DFT results

According to r2SCAN meta-GGA, La5Ag2Ga2 [Cmce] has a volume per atom of 29.7 A^3/atom.
At the r2SCAN meta-GGA level, Zr10Sn7 [#162] shows an average Bader volume of Zr of 17.7 Å³ and an average Bader volume of Sn of 29.9 Å³.
According to r2SCAN+rVV10, RbNaBeBr4 [P21/m] has an effective mass of electrons of 0.35 mₑ.
According to r2SCAN+rVV10, La5PdTe2 [Pbam] has a La 5d partial density of states at the Fermi level per eV per La atom of 1.45, a La 4f partial density of states at the Fermi level per eV per La atom of 0.16, a Pd 4d partial density of states at the Fermi level per eV per Pd atom of 0.35, a Te 5s partial density of states at the Fermi level per eV per Te atom of 0.010 and a Te 5p partial density of states at the Fermi level per eV per Te atom of 0.081.
At the r2SCAN meta-GGA level, Y8CuAl2 [#12] shows a Cu-site Vzz of 0.60 ×10²¹ V/m², an EFG asymmetry parameter η at the Cu site of 0.47, a size of the Cu NMR quadrupolar coupling CQ of 3.20 MHz, a maximum copper nuclear quadrupole resonance (NQR) frequency of 1.66 MHz, an Al-site Vzz of 1.18 ×10²¹ V/m² and an EFG asymmetry parameter η at the Al site of 0.77.
According to HSE06 hybrid DFT, Pb3MoO6 [#11] has a ΔEf of -1.49 eV atom⁻¹.
According to r2SCAN meta-GGA, Tl2Pd3(P2O7)2 [#74] has a splitting of the top two valence bands of 0.00 eV.
At the r2SCAN meta-GGA level, Ca10Si6F [#121] shows a volume per atom of 25.1 A^3/atom.
At the r2SCAN+rVV10 level, a P63/mmc Ti2AlC(0001)/Pm-3m KHgF3(110) junction (remark: this method failed a lab check: work of separation) shows a separation work of 4.86 J/m^2.
At the PET-OMat-S (machine-learned potential) level, CaMgAg4Si2S8 [Amm2] shows a volume per atom of 22.9 A^3/atom.
At the DFT (PBEsol) level, In3AlGa2P6 [#12] shows a mass density of 5.268 g/cm3, an average nearest-neighbour interatomic distance of 2.582 angstrom, a unit cell dimension a of 6.453 angstrom, a unit-cell parameter b of 11.17 angstrom, a c-axis lattice parameter of 6.455 angstrom and a β angle of the conventional unit cell of 109.3 degrees.
According to r2SCAN+rVV10 shifted to the HSE06 gap, C13H17NO3 [P-1] has a direct optical absorption onset E_onset at 1 μm⁻¹ of 4.01 eV, a theoretical absorption threshold measured from the band-gap energy of 0.16 eV, a direct optical absorption onset E_onset at 10 μm⁻¹ of 4.03 eV, an optical absorption coefficient for vertical transitions at a wavelength of 589 nm of 0.00 per μm and an ideal solar cell efficiency η (thickness L = 0.5 μm, direct absorption) of 0.0 %.
At the r2SCAN meta-GGA level, Y3SiSe2 [#71] shows a Re(ε) at 633 nm of 6.5 and an ε2 at 633 nm of 7.5.
According to r2SCAN+rVV10, Cd2TeS [#160] has a volume per atom of 29.6 A^3/atom.
According to DFT-LDA, arsenic monoselenide (AsSe) [#36] (at 4.5 GPa) has a theoretical E_gap of 0.00 eV. Measurements on AsSe (amorphous) at ambient pressure find an optical gap of 1.55 eV (298 K, glass; edge at 15% transmission, 0.178 cm thick (absorption about 8 cm-1), optical transmission).
At the r2SCAN with spin–orbit coupling level, C12H14Br2N2Zn [C2/c] shows a valence-band spin splitting Δv of 0.00 meV, a spin-splitting parameter α of the valence band of 0.00 eV Å, a SOC-induced conduction-band spin splitting of 0.00 meV and a SOC-induced spin-splitting parameter α (conduction band) of 0.00 eV Å.
At the DFT (PBEsol) level, CaFe2Si2 [I4/mmm] (-3% uniaxial strain along [001]) shows a unit cell dimension a of 3.941 angstrom, a c-axis lattice parameter of 9.552 angstrom, a mass density of 4.654 g/cm3, an average nearest-neighbour interatomic distance of 2.413 angstrom, a shortest Fe–neighbor distance in the first coordination shell of 2.247 angstrom and a largest Fe–ligand distance in the first coordination shell of 2.247 angstrom. When unstrained CaFe2Si2 (I4/mmm) is measured, a = 3.939 Å (powder X-ray diffraction).
According to HSE06+D3(BJ), vanadium(III) oxychloride (VOCl) [#59] has a theoretical E_gap of 2.40 eV. When it is measured, the optical gap is 2.1 eV (roughly, at an unstated temperature, by optical absorption, on thin flakes).
At the r2SCAN+U level, MgInNpBr6 [#163] shows an E_hull of 49 meV atom⁻¹ and a mass density of 4.39 g/cm3.
According to r2SCAN meta-GGA, PrRhSn [#189] has a maximum phonon frequency of 190 1/cm, a mean vibrational frequency of 112 1/cm, a first-moment Debye temperature of 215 K, a width of the widest forbidden frequency range between phonon bands of 20 1/cm, a vibrational zero-point energy of 20.8 meV atom⁻¹ and a mass-specific isochoric heat capacity at 298 K of 0.201 J g⁻¹ K⁻¹.
At the HSE06 hybrid DFT level, V2W [#227] shows a Poisson's ratio (Hill) of 0.323.
At the r2SCAN meta-GGA level, La3AgIn [#63] shows a La–Ag nearest-neighbor distance of 3.25 angstrom and a La–In nearest-neighbor distance of 3.32 angstrom.
At the r2SCAN meta-GGA level, Ba2MgB6O12 [#148] shows a dE_g/dP of 98.5 meV/GPa, a theoretical dE_g/d ln V of -6.12 eV and a bulk modulus of 62.1 GPa.
According to r2SCAN+U and HSE06, Ba3Zr2VO9 [C2/m] has a ν of the strongest IR band of 202 1/cm, an intensity of the strongest infrared line of 3901 km/mol, a sum of IR intensities of 23154 km/mol and a highest polar LO phonon frequency of 791 1/cm.